DFT results

We ran r2SCAN+U on BaCaCoO4 (space group P21/m) and found that its E_above_hull is 99 meV atom⁻¹ and its density is 4.48 g/cm³.
We ran r2SCAN meta-GGA on yttrium oxycyanamide (space group P-3m1) (for T = 600 K) and found that its median MFP of heat-carrying phonons is 9.7 nm, its median speed of heat-carrying phonons is 3.4 km/s and its median lifetime of the phonons responsible for heat conduction is 2.8 ps.
When lithium rubidium sulfate (space group P21/c) is calculated with r2SCAN meta-GGA, the E_above_hull is 0.0 meV atom⁻¹, the cohesion energy is 4.43 eV/atom and the density is 2.98 g/cm³.
We ran r2SCAN meta-GGA on Co2VAl (space group Fm-3m) and found that its lowest formation energy of an AB + BA antisite defect pair is 1.02 eV.
We ran r2SCAN meta-GGA on TiMnIrZn (space group F-43m) and found that its interband contribution to ε2 at 0.5 eV is 35, its interband contribution to ε2 at 0.75 eV is 24, its interband contribution to ε2 at 1 eV is 16, its interband contribution to ε2 at 1.25 eV is 25, its interband contribution to ε2 at 1.5 eV is 28 and its interband contribution to ε2 at 2 eV is 16.
When Er5Co2Te2 (space group Cmcm) is calculated with r2SCAN meta-GGA (remark: 4f moments left out), the relative change in magnetic moment per unit volumetric strain, (dM/M)/(dV/V) is 2.17 and the inverse volume compressibility is 65.3 GPa.
When a slab cut parallel to the (001) plane of YScSb2 (~8 Å thick ({110} of the parent cubic lattice), outermost Sb replaced by P) is calculated with rMS-RPBEl, the ionization potential is 3.47 eV.
We ran r2SCAN+rVV10 on Tl3LaY2Se6 (space group C2/m) and found that its me* (DOS) is 3.5 m_e, its 300 K effective density of conduction-band states NC is 1.7e+20 cm⁻³, its spacing of the two lowest CBs is 0.01 eV, its effective mass of holes is 0.31 m_e, its density of states effective mass of holes is 0.33 m_e and its effective density of states in the valence band at 300 K is 4.7e+18 cm⁻³.
When electrons in Sn5SeS4 (space group C2/m) is calculated with r2SCAN + SOC (remark: The undoped crystal's own electrons and holes change the coefficient by 10 μV/K or more up to 10¹⁹ per cm³ at 300 K, up to 10²⁰ at 600 K and up to 10²⁰ at 900 K, and the second set's often at heavier doping and lower temperature too. Those values hang on the gap, and on giving electrons and holes the same relaxation time. r2SCAN usually makes a gap too narrow. HSE06 gives these bands a gap of 0.13 eV), the highest power factor normalised by the relaxation time at 300 K is 27 ×10¹⁰ W/(m K² s), the highest power factor normalised by the relaxation time at 600 K is 49 ×10¹⁰ W/(m K² s) and the highest power factor normalised by the relaxation time at 900 K is 68 ×10¹⁰ W/(m K² s).
When BaSbO3 (space group R-3) (-2.25% biaxial strain in the (11-20) plane) is calculated with BEEF-vdW, the E(ε) − E(0) is 10.36 meV atom⁻¹ and the avg. in-plane stress (+ = tension) is -4.795 GPa.
When AgC3N2H6S (space group P-1) is calculated with r2SCAN+rVV10, the exfoliation energy per unit area is 18.6 meV Å⁻², the energy cost per atom of exfoliating a layer is 29 meV atom⁻¹, the ionization potential (IP) of the isolated layer is 4.98 eV and the χ (monolayer) is 1.51 eV.
When SrAg2GaGe (space group I4mm) is calculated with r2SCAN meta-GGA, the ρλ figure of merit along the worst transport axis is 17.6 ×10⁻¹⁶ Ω m².
When the (110) surface of SrCa3O4 (space group Pm-3m) is calculated with r2SCAN meta-GGA, the surface energy σ is 1.07 J/m².
When copper ultraphosphate (space group P-1) is calculated with HSE06 hybrid DFT, the clamped-ion dielectric permittivity ε(∞) is 2.57, the index of refraction (n) is 1.60, the birefringence magnitude is 0.032, the reflectance R (hν < Eg) is 0.054 and the electronic contribution to the polarizability is 16.1 Å³ per formula unit.
When a Sr2PtSn6(10-10) slab (space group P-3m1) (t_film = 11.6 Å) is calculated with HSE06 hybrid DFT (remark: doubtful: it includes the strain energy of another functional's geometry), the surface energy σ is 0.40 J/m².
When V4O5F7 (space group P1) is calculated with r2SCAN+U, the critical temperature for antiferromagnetic order is 34 K, the magnetic ordering temperature in the mean-field approximation is 182 K, the θCW is 155 K, the magnon bandwidth is 197 meV and the maximum spin-wave velocity is 5.1 km/s.
When Tl4SeS2 (space group Cmcm) is calculated with HSE06 hybrid DFT, the theoretical band gap is 0.00 eV.
When ottemannite (tin sesquisulfide) (space group Pnma) is calculated with r2SCAN meta-GGA, the formation enthalpy is -0.49 eV/atom. As measured, it has a formation enthalpy of -254.5 kJ/mol, or -0.5275 eV/atom (powder, 298 K, Knudsen effusion mass loss).
When Hf6Ga2Al (space group P-62m) is calculated with r2SCAN meta-GGA, the Hf 5d PDOS at EF (states/eV/Hf atom) is 0.96, the Ga 4s PDOS at EF (states/eV/Ga atom) is 0.012, the Ga 4p PDOS at EF (states/eV/Ga atom) is 0.20 and the Al 3p PDOS at EF (states/eV/Al atom) is 0.28.
We ran HSE06 hybrid DFT on CaGa2P2 (space group P63/mmc) and found that its average volume per atom is 21.1 Å3/atom.
We ran r2SCAN meta-GGA on Nb2ReB2 (space group P4/mbm) and found that its shear modulus is 205 GPa and its elastic modulus is 501 GPa.
We ran HSE06+D3 on zinc-blende cadmium sulphide (space group F-43m) and found that its theoretical band gap is 2.19 eV. In experiments on it, the band gap is 2.4 eV (zincblende, 300 K, direct).
When MgY2N (space group P63/mmc) is calculated with DFT (PBEsol), the formation enthalpy is -0.89 eV/atom.
We ran r2SCAN meta-GGA on Cu3Mo2O10 (space group P21/c) and found that its band gap pressure coefficient is 0.2 meV/GPa, its theoretical slope of Eg versus the natural logarithm of volume is -0.01 eV, its theoretical dE_g^dir/d ln V is 1.18 eV, its relative change in magnetic moment per unit volumetric strain, (dM/M)/(dV/V) is -0.02 and its inverse volume compressibility is 31.7 GPa.